* MgNaAgSnS$_{4}$ (I$\bar{4}$, tetragonal), +2.4% uniaxial strain along [001], other dimensions held: DFT-r2SCAN lowest Γ-point phonon frequency excluding acoustic modes (imaginary reported as negative) 51.96 cm⁻¹, one-third of the trace of the high-frequency dielectric tensor 4.724, n$_{∞}$ (orientational average) 2.174
* GaAl$_{11}$ intermetallic (P6/mmm, hexagonal): DFT-r2SCAN real permittivity ε′ at 633 nm -61, Im(ε) at 633 nm 15
* TlSbBr$_{6}$ (C2/m, monoclinic): DFT-r2SCAN lowest Γ-point phonon frequency excluding acoustic modes (imaginary reported as negative) 16.51 cm⁻¹, one-third of the trace of the high-frequency dielectric tensor 3.924, n$_{∞}$ (orientational average) 1.981
* Zr4NiAg (P4/mcc): DFT-r2SCAN width of the hyperbolic region 0.00 eV, average interband ε₂ between 800 and 2500 nm 60
* Mg2FeIrAs2 (P-1): DFT-r2SCAN shortest Fe–As distance 2.46 Å, shortest Ir–As distance 2.52 Å, shortest Mg–As distance 2.66 Å, shortest Mg–Ir distance 2.68 Å
* LaAlSiO5 (C2/c): LAK V/N 11.7 A^3/atom
* iron aluminum germanide (Fe$_{6}$Al$_{5}$Ge) (P2/m, monoclinic): DFT-r2SCAN site magnetic moment (max.) 2.46 μB, saturation magnetization 0.00 T, modulus of the electron spin polarization P(E$_{F}$) 0.00 %
* Mg$_{2}$Ga$_{2}$Te$_{2}$S$_{3}$ (P$\bar{3}$m1, trigonal): a hybrid's calculation of manganese's light (HSE06 ΔSCF on r2SCAN+U's structure, scaled to measurement) photon energy of Mn(II) emission 1.755 eV
* C4H6N2O7SSr (P-1): r2SCAN+rVV10 energy above the convex hull 139 meV/atom, E$_{coh}$ per atom 4.84 eV per atom, D$_{calc}$ 2.30 g/cc
* 1T-titanium diselenide (P$\bar{3}$m1, trigonal): r2SCAN+rVV10 energy barrier for interlayer sliding 3.14 meV/Å², interlayer sliding barrier (at the harder gap if there are two) 3.14 meV/Å²
* sodium zinc arsenate (I$\bar{4}$, tetragonal), +2% uniaxial strain along [100], other dimensions held: DFT-PBEsol total (electronic + ionic) dielectric constant 7.5
* Sr$_{2}$Au$_{5}$Al intermetallic (I4mm, tetragonal): DFT-r2SCAN resistivity × MFP, worst axis 29.7 ×10⁻¹⁶ Ω m²
* mercury selenide (Pnma, orthorhombic): HISS computed E$_{gap}$ 1.06 eV; vs measured: HgSe (F-43m): band gap = 0.0 eV (zero-gap material)
* platinum indium arsenide (Pt$_{8}$In$_{2}$As) (P4/mmm, tetragonal): DFT-r2SCAN reflectivity for light of wavelength 450 nm 62 %, reflectivity for light of wavelength 550 nm 65 %, reflectivity for light of wavelength 633 nm 67 %, reflectivity for light of wavelength 650 nm 67 %
* SrAu$_{10}$In$_{2}$ intermetallic (Fmmm, orthorhombic): DFT-r2SCAN Sr-site V$_{zz}$ 1.95 ×10²¹ V/m², Sr-site field-gradient asymmetry parameter 0.53, magnitude of the Sr quadrupole coupling constant 14.4 MHz, highest NQR transition frequency for Sr 2.34 MHz, In-site V$_{zz}$ 3.37 ×10²¹ V/m², In-site field-gradient asymmetry parameter 0.97
* iron-niobium-boron glass (62 at.% Fe, 12 at.% Nb and 26 at.% B): DFT-r2SCAN (remark: a learned potential made the glass; this method failed its lab check) phonon contribution to the thermal conductivity at 300 K 0.82 W m⁻¹ K⁻¹
* potassium europium bromide (K$_{6}$EuBr$_{8}$) (Fm$\bar{3}$m, cubic): r2SCAN + SOC Eu orbital magnetic moment (spin quantization axis along a) -0.007 μB
* IrBr$_{2}$Cl (C2/m, monoclinic): r2SCAN+rVV10 energy above the convex hull 6 meV/atom, E$_{coh}$ per atom 3.48 eV per atom, D$_{calc}$ 6.43 g/cc, formation energy with SOC -0.511 eV per atom
* Ba$_{4}$Cd$_{4}$SiGe$_{3}$ (I4mm, tetragonal): SevenNet-0 (machine-learned potential) elastic constant C$_{44}$ 11.71 GPa, ν$_{VRH}$ 0.340, longitudinal sound velocity v$_{l}$ (polycrystalline) 2.632 km/s, isotropic aggregate V$_{S}$ 1.296 km/s, θ$_{D}$ from the mean sound velocity 139.8 K
* PdAl$_{2}$ intermetallic (I4/mmm, tetragonal): DFT-r2SCAN shortest Al–Al bond length 2.63 Å, shortest Pd–Al distance 2.69 Å
* Ti$_{2}$RhIr$_{5}$ intermetallic (Amm2, orthorhombic): DFT-r2SCAN partial DOS of Ti 3d states at E$_{F}$ per eV and Ti atom 0.87, partial DOS of Rh 4d states at E$_{F}$ per eV and Rh atom 0.49, partial DOS of Ir 5d states at E$_{F}$ per eV and Ir atom 0.49
* copper cobalt fluoride (CuCoF$_{6}$) (P$\bar{1}$, triclinic): r2SCAN+U local magnetic moment on Cu -1.18 μB, local magnetic moment on Co 3.08 μB
* ordered Ta$_{0.8}$Nb$_{0.2}$Rh (P4/mmm, tetragonal): DFT-r2SCAN N(E$_{F}$) with SOC 0.72 per eV per atom, E$_{coh}$ (SOC) 6.76 eV per atom
* InP/In0.5Al0.5As on InP(001): HSE06 + SOC conduction band lineup (In$_{0.5}$Al$_{0.5}$As measured from InP) 0.221 eV, valence band lineup (InP measured from In$_{0.5}$Al$_{0.5}$As) -0.176 eV, computed E$_{g}$(InP) 1.38 eV, computed E$_{g}$(In$_{0.5}$Al$_{0.5}$As) 1.43 eV